First-principles data

With r2SCAN, we obtain for V3In2Sn5 (space group Amm2) (spin-restricted) an E_f of -0.01 eV per atom.
Calculations on KInS (space group P21/m) (ε_biax = +3% in the (001) plane) with PBEsol yield a lowest optical-branch frequency at the BZ center (negative for an imaginary mode) of 47.85 cm⁻¹, a one-third of the trace of the high-frequency dielectric tensor of 6.910 and an orientationally averaged refractive index in the long-wavelength limit of 2.629.
Calculations on LaNbO3(TeO3) (space group P-1) with r2SCAN yield a CBM effective mass of 5.80 m0.
Calculations on Ga4GeSb2Te (space group I-4) with HSE06 yield a calculated bandgap energy of 0.83 eV.
Calculations on Zr2TiNi4Sb4 (space group I-42m) (at 300 K) with r2SCAN yield a frequency below which phonons contribute 50% of κL in 100 nm grains of 73 cm⁻¹ and a frequency below which phonons contribute 90% of κL in 100 nm grains of 164 cm⁻¹.
Calculations on Al2SnTe (space group I-42d) with r2SCAN+rVV10 (remark: without LO-TO splitting) yield a maximum zone-center phonon frequency (no LO-TO splitting) of 344 cm⁻¹.
Calculations on C10H12CoN6O6 (space group C2/c) with r2SCAN+rVV10 yield a DOS effective mass md* of the conduction band of 8.6 m0, an effective density of states at the conduction band edge at room temperature of 6.3e+20 per cm³, an energy of the next same-spin conduction band above the lowest conduction band of 0.00 eV, a separation between the spin-up and spin-down conduction band minima of 0.05 eV, an effective hole mass for density of states calculations of 16 m0 and an effective density of states for holes at room temperature of 1.6e+21 per cm³.
With r2SCAN, we obtain for CaMn2As2 (space group P-3m1) (ε_biax = +1% in the (0001) plane) (remark: not the ground state) a net magnetic moment μ of 1.97 μ_B/atom.
With r2SCAN with HSE06 band edges, we obtain for La substituting for Ca in Ca2TiSnSi2O10 (space group P-1) (remark: further charges may be stable) a N_unpaired (q = +1) of 0.00 and a N_unpaired (q = 0) of 1.
Calculations on Ni5PtRh2 (space group I4/mmm) with r2SCAN yield a ρ of 11.78 g/cm³, a mean distance to the closest neighbouring atom of 2.572 Å, a lattice constant a of 5.236 Å, a c of 7.143 Å, an average distance from Ni to its 12 nearest neighbors of 2.587 Å and an average distance from Pt to its 12 nearest neighbors of 2.587 Å.
With r2SCAN, we obtain for MgTi (space group P4/nmm) a bare plasma frequency ωpl of 3.59 eV, a r.m.s. Fermi speed of 4.44 ×10⁵ m/s, a product of electrical resistivity ρ and carrier mean free path λ of 20.5 ×10⁻¹⁶ Ω m², a ħω_p,min of 2.58 eV, a largest intraband plasma frequency of 4.01 eV and a ρλ along the most favorable axis of 16.0 ×10⁻¹⁶ Ω m².
Calculations on PtSn4 (space group Ccce) with r2SCAN yield a C_abs/V of a small sphere in water (400–700 nm) of 9.0 μm²/μm³ and a C_abs/V of a small sphere in water (700–1350 nm) of 3.0 μm²/μm³.
With HSE06, we obtain for CrIrO4 (space group I41md) a calculated bandgap energy of 0.48 eV.
With r2SCAN+rVV10, we obtain for YSnTe (space group P4/nmm) a shear modulus G of 36.5 GPa, a Young's modulus E of 91.5 GPa, a lateral contraction ratio ν of 0.25, a ρ of 6.66 g/cm³, a bulk modulus under hydrostatic loading of 60.6 GPa and a universal anisotropic index of 0.70.
With r2SCAN+D3(BJ), we obtain for dimorphite (tetraarsenic trisulfide) (ε_biax = +0.5% in the (001) plane) a volume of 26.4 Å^3/atom. In the lab, unstrained As4S3 (Pnma) shows a volume of 26.28 Å³/atom (diffraction).
With r2SCAN, we obtain for Pr8Ru4O19 (space group P-4) (remark: 4f moments left out) a maximum local magnetic moment of 1.74 Bohr magnetons, a Js of 0.00 T and an energy of the lowest non-ferromagnetic order relative to the ferromagnetic state of -65 meV per magnetic atom.
Calculations on Ir4Sb4TeS3 (space group R3) (fixed Ir4Bi4TeS3 cell) with r2SCAN yield a strong optical absorption onset E_onset at 10 μm⁻¹ of 1.808 eV, a R at 589 nm of 49.21 %, an index of refraction n for 589 nm light of 5.376, an extinction coefficient k at 589 nm of 1.298, an index of refraction n for 193 nm light of 1.697 and an extinction coefficient k at 193 nm of 2.390.
With HSE06+SOC, we obtain for electrons in Ba2LaSnS5 (space group Cmc21) a S at carrier concentration 1e+18 cm⁻³ and T = 900 K of 4 μV K⁻¹, a S at carrier concentration 1e+19 cm⁻³ and T = 900 K of 4 μV K⁻¹, a S at carrier concentration 1e+20 cm⁻³ and T = 900 K of 4 μV K⁻¹ and a S at carrier concentration 1e+21 cm⁻³ and T = 900 K of 3 μV K⁻¹.
Calculations on LiSbF6 (space group R-3) with r2SCAN yield a Li RMS displacement per axis at 0 K of 0.091 Å, a Sb RMS displacement per axis at 0 K of 0.036 Å and a F RMS displacement per axis at 0 K of 0.067 Å.
Calculations on the (112) surface of BaYFe2O5 (space group P4/mmm) (ending in Fe over 2 O, from the bulk band edges) with r2SCAN+U yield a conduction band minimum below the vacuum level of 2.21 eV.
Calculations on Sr2InGa7 (space group P-4m2) with r2SCAN yield a Sr 4d projected DOS at the Fermi level (states/eV per Sr atom) of 0.16, an In 5s projected DOS at the Fermi level (states/eV per In atom) of 0.080, an In 5p projected DOS at the Fermi level (states/eV per In atom) of 0.17, a Ga 4s projected DOS at the Fermi level (states/eV per Ga atom) of 0.041 and a Ga 4p projected DOS at the Fermi level (states/eV per Ga atom) of 0.19.
With r2SCAN+rVV10, we obtain for Rb4CaCl6 (space group R-3c) an electric field gradient Vzz at Ca of -0.038 ×10²¹ V/m², a (Vxx − Vyy)/Vzz at the Ca site of 0.00, a magnitude of the Ca quadrupole coupling constant of 0.038 MHz, a highest Ca NQR frequency of 0.008 MHz, an electric field gradient Vzz at Cl of 1.71 ×10²¹ V/m² and a (Vxx − Vyy)/Vzz at the Cl site of 0.69.
Calculations on Ti6IrZn5 (space group Cmmm) with r2SCAN yield a stiffness matrix element C11 of 254 GPa, a stiffness matrix element C12 of 41.9 GPa, a stiffness matrix element C13 of 125 GPa, a stiffness matrix element C22 of 255 GPa, a stiffness matrix element C23 of 130 GPa and a stiffness matrix element C33 of 166 GPa.
With HSE06+D3(BJ), we obtain for TaW3S7Te (space group P3m1) a volume of 17.8 Å^3/atom.
With r2SCAN, we obtain for Zr5In4Ga (space group P4/mmm) a (ρλ)_max (worst transport axis) of 54.6 ×10⁻¹⁶ Ω m².
Calculations on BaCuInS3 (space group Cmcm) with r2SCAN yield an avg. Bader charge (Ba) of 1.48 e, an avg. Bader charge (Cu) of 0.44 e, an avg. Bader charge (In) of 1.46 e and an avg. Bader charge (S) of -1.13 e.
With r2SCAN, we obtain for Sr3RhZn3 (space group C2/m) a mean atoms-in-molecules (AIM) basin volume for Sr of 22.8 Å³, a mean atoms-in-molecules (AIM) basin volume for Rh of 29.5 Å³ and a mean atoms-in-molecules (AIM) basin volume for Zn of 30.7 Å³.
Calculations on Rb2AuAsS4 (space group P21/m) with r2SCAN+rVV10 yield a DOS effective mass md* of the conduction band of 0.57 m0, an effective density of states at the conduction band edge at room temperature of 1.1e+19 per cm³, an E_CB2 − E_CB1 of 0.85 eV, a hole effective mass of 1.2 m0, an effective hole mass for density of states calculations of 2.1 m0 and an effective density of states for holes at room temperature of 7.9e+19 per cm³.
With PET-OMAD-S+D3(BJ) (machine-learned potential), we obtain for InGaS2Se (space group Cmc21) an isotropic shear modulus μ (Hill approximation) of 18.59 GPa, a VRH Young's modulus of 47.55 GPa and a Poisson's ratio (Hill) of 0.279.
Calculations on K2MoBr6 (space group P4/mnc) with r2SCAN+U+rVV10 yield an incompressibility of 18 GPa.
Calculations on Rb4(O2)3 (rubidium sesquioxide) (space group P1) with HSE06 yield a calculated energy gap for one spin direction of 5.03 eV.
With r2SCAN, we obtain for La2Pd3Ga9 (space group C2/c) a mean atoms-in-molecules (AIM) basin volume for La of 21.6 Å³, a mean atoms-in-molecules (AIM) basin volume for Pd of 19.9 Å³ and a mean atoms-in-molecules (AIM) basin volume for Ga of 16.8 Å³.